Simulation summary

gamma-P3N5, pressurized to 8 GPa
functional: DFT (r2SCAN)
lattice parameter along the a axis: 2.594 Å
b-axis lattice constant: 12.65 Å
c-axis length: 4.292 Å
ρ_calc: 3.844 g cm⁻³
average distance from each atom to its closest neighbor: 1.648 Å
shortest N–X distance (X in the first shell): 1.567 Å
measured: P3N5 (Imm2): a = 2.617 Å (powder, synchrotron XRD, on the paper's own axes); P3N5 (γ, Imm2) at ambient pressure: density = 3.65 g/cm³